DFT results

At the r2SCAN level, Zr₂TaAl (Pmmm) shows an absorption of a small sphere in water (400 to 700 nm) of 13 μm²/μm³ and an absorption of a small sphere in water (700 to 1350 nm) of 4.5 μm²/μm³.
According to r2SCAN+rVV10, AuSb₄Te₇ (P-3m1) has a width of hyperbolic range of 0.00 eV and a mean interband ε2 from 800 to 2500 nm of 37.
At the r2SCAN level, Mg₄Ga (Imma) shows a calculated band gap of 0.00 eV.
At the a learned potential level, amorphous Al₂O₃/MgO-doped SiO₂ (5.3 mol% Al₂O₃ and 5.3 mol% MgO) shows a density of 2.258 g/cm³, a number density of 67.776 atoms/nm³ and a mean coordination of the cations of 4.035.
In the lab, unstrained ZrC (Fm-3m) shows a volume of 12.98 Å³/atom (298 K, diffraction). According to HSEsol, rock-salt zirconium carbide (under uniaxial strain of -1% in the [111] direction) has a volume of 12.6 Å³/atom.
According to r2SCAN, CrB-type ThIr has a plasma frequency of 5.66 eV, a rms Fermi velocity of 6.96 ×10⁵ m/s, a resistivity times mean free path of 11.3 ×10⁻¹⁶ Ω m², a lowest plasma frequency of 4.96 eV, a highest plasma frequency of 6.27 eV and a resistivity times mean free path along best axis of 9.25 ×10⁻¹⁶ Ω m².
At the r2SCAN level, Pd4Se (P-421c) shows a mean Bader charge (Pd) of 0.01 e and a mean Bader charge (Se) of -0.05 e.
According to full matrix elements in PBEsol, on HSE06's bands, BeTe (F-43m) has a hole mobility from full matrix elements of 780 cm²/(V s).
At the Boltzmann equation in r2SCAN+U level, ilmenite-type NiMnO3 (R-3) (temperature: 300) (remark: without scattering by spins) shows a mean lattice thermal conductivity in r2SCAN+U at 300 K of 24.9 W/(m K), a lattice thermal conductivity in its worst direction at 300 K by the Boltzmann equation in r2SCAN+U of 23.06 W/(m K) and a ratio of the best direction's lattice thermal conductivity to the worst's at 300 K by the Boltzmann equation in r2SCAN+U of 1.12.
According to PBEsol, a V_O⁰ center (site 3 of 4) in Na₄CoO₄ (P-1) (vs. pure elements, 36 atoms/cell) (remark: not the ground state) has a formation energy of 2.64 eV.
At the r2SCAN level, ScCoGa₅ (P4/mmm) shows a permittivity at 633 nm (ε1) of 8.2 and a permittivity at 633 nm (ε2) of 22.
At the r2SCAN level, Y₂Co₃Si (P6₃/mmc) shows an interband ε2 (0.5 eV) of 41, an interband ε2 (0.75 eV) of 38, an interband ε2 (1 eV) of 35, an interband ε2 (1.25 eV) of 34, an interband ε2 (1.5 eV) of 31 and an interband ε2 (2 eV) of 25.
According to r2SCAN, AgGa₃As₂Se₂ (P-4m2) (remark: without LO-TO splitting) has a highest zone-center phonon frequency of 278 cm-1.
At the r2SCAN level, HfTaNb₂ (Fm-3m) shows a wavelength (dip in reflectance) of 510 nm and a reflectance (dip in reflectance) of 36 %.
At the r2SCAN+rVV10 level, Y2BiAs (P63/mmc) shows a field gradient Vzz (As) of -0.40 ×10²¹ V/m², a field gradient's asymmetry (As) of 0.00, a quadrupole coupling size (As) of 2.97 MHz and a highest NQR line (As) of 1.49 MHz.
At the HSE06 level, the Hᵢ–La_Al pair in sapphire (aluminum oxide) (remark: the host may rearrange around La_Al–H_i(+3); shallow levels aren't counted) shows a highest stable charge of 3 e.